Formula	Symmetry	System	Method	Remark	Result	experiment
TlBiO2	Pm	-	rev-vdW-DF2	-	ρ 9.22 g/cm³	-
Mg4ScZr2	I4/mmm, No. 139	-	r2SCAN meta-GGA	-	scandium 3d density of states at the Fermi energy per eV per scandium atom 1.82; zirconium 4d density of states at the Fermi energy per eV per zirconium atom 1.10	-
Al2Mg2S5	P-3m1, No. 164	T = 600 K	r2SCAN+rVV10	-	Λ_median of heat-carrying phonons 13 nm; median group velocity of heat-carrying phonons 3.3 km/s; median τ of heat-carrying phonons 3.8 ps	-
BaPdSi2	Pmmn, No. 59	(011) surface, outermost layer Ba, subsurface Si	r2SCAN meta-GGA	-	work function Φ 2.78 eV	-
chalcopyrite AgGaSe2	-	Co_Ga	r2SCAN with HSE06 band edges	-	no. of unpaired e⁻ (charge 0) 4; no. of unpaired e⁻ (charge -1) 3	-
Ag deposited on AlP (110)	-	-	r2SCAN with HSE06 band edges	this method failed a lab check: a barrier's change between two contacts on one III–V crystal; this method failed a lab check: a barrier's change between two nitrides or other such compounds on Si or Ge	Schottky barrier height for electrons 0.882 eV; Schottky barrier height for holes 1.38 eV	-
Cs2CoO3	Cmce	at 300 K	r2SCAN+U	-	50% thermal conductivity accumulation frequency at 100 nm grain size 38 1/cm; 90% thermal conductivity accumulation frequency at 100 nm grain size 263 1/cm	-
GeNi6Sn	P-6m2, No. 187	-	HSE06 hybrid DFT	-	calculated E_gap 0.00 eV	-
LiScSi2	Cmcm, No. 63	-	r2SCAN meta-GGA	-	magnetization M 0.00 Bohr magnetons per atom	-
Gd2S3-type Sc2O3	Pnma	-	r2SCAN meta-GGA	-	ρ 4.44 g/cm³; energy relative to the most stable decomposition products 151 meV per atom; atomization energy per atom 7.02 eV/atom	Sc2O3 (Ia-3): density = 3.86 g/cm³ (calculated theoretical (pore-free) density), cohesive energy = 7.07 eV per atom (heats of formation)
C18H26N2O10P2	P-1	-	r2SCAN+rVV10	-	electron band mass 3.50 m_0	-
BaCuO5Os	C2/c, No. 15	-	r2SCAN+U	-	barium 5d density of states at the Fermi energy per eV per barium atom 0.038; copper 3d density of states at the Fermi energy per eV per copper atom 0.15; osmium 5d density of states at the Fermi energy per eV per osmium atom 0.70; oxygen 2p density of states at the Fermi energy per eV per oxygen atom 0.15	-
CoHf2Ir	Fm-3m, No. 225	-	r2SCAN with spin–orbit coupling	-	orbital magnetic moment of cobalt with spins along [1 1 −1] 0.073 μ_B; orbital magnetic moment of cobalt with spins along [1 −1 0] 0.071 μ_B	-
Ga2SnY2	P4/mbm, No. 127	-	r2SCAN meta-GGA	-	Re εr at 633 nm wavelength 2.8; imaginary relative permittivity (2nk) at 633 nm 25	-
Ca2RhZn3	R-3m, No. 166	-	r2SCAN meta-GGA	-	G-modulus 33.1 GPa; Young's modulus 86.4 GPa; ν 0.30; ρ 5.65 g/cm³; modulus of hydrostatic compression 73.4 GPa; universal elastic anisotropy (AU) 0.42	-
CuInNbNi	F-43m, No. 216	-	r2SCAN meta-GGA	without LO-TO splitting	highest phonon wavenumber at q = 0 (without LO–TO splitting) 188 1/cm	-
BGa7N8	Cm, No. 8	(010) surface, outermost layer Ga3BN4, subsurface N, from the bulk band edges	r2SCAN meta-GGA	-	surface ionisation energy 5.99 eV	-
Mo2ReSSe5	Cm, No. 8	(001) in-plane biaxial strain of -2.4%	HSE06+D3(BJ)	-	volume per atom 17.7 Å^3/atom	-
Ir2RuZn	P4/mmm, No. 123	-	r2SCAN meta-GGA	-	magnitude of the Zn quadrupole coupling constant 7.61 MHz; highest ν_NQR(Zn) 2.28 MHz	-
BaSrPtGe	R3m	-	r2SCAN+rVV10	-	ρλ product along the least favorable axis 289 ×10⁻¹⁶ Ω m²	-
Na3Dy2HoS6	C2/m	-	r2SCAN meta-GGA	4f levels left out	distance to the convex hull 0.0 meV per atom; ρ 4.62 g/cm³	-
melt-quenched amorphous Si0.51Ta0.28Sc0.21O2.04	-	-	HSE06 hybrid DFT	a learned potential made the glass	calculated band gap including tail states 5.139 eV	-
GaSnV6	Amm2, No. 38	-	r2SCAN meta-GGA	-	density of states at the Fermi energy including spin-orbit interaction 0.72 per eV per atom	-
HgC3NH4Cl2	P-1, No. 2	-	r2SCAN+rVV10	-	volume per atom 13.5 Å^3/atom	volume = 13.95 Å³/atom (100 K, diffraction)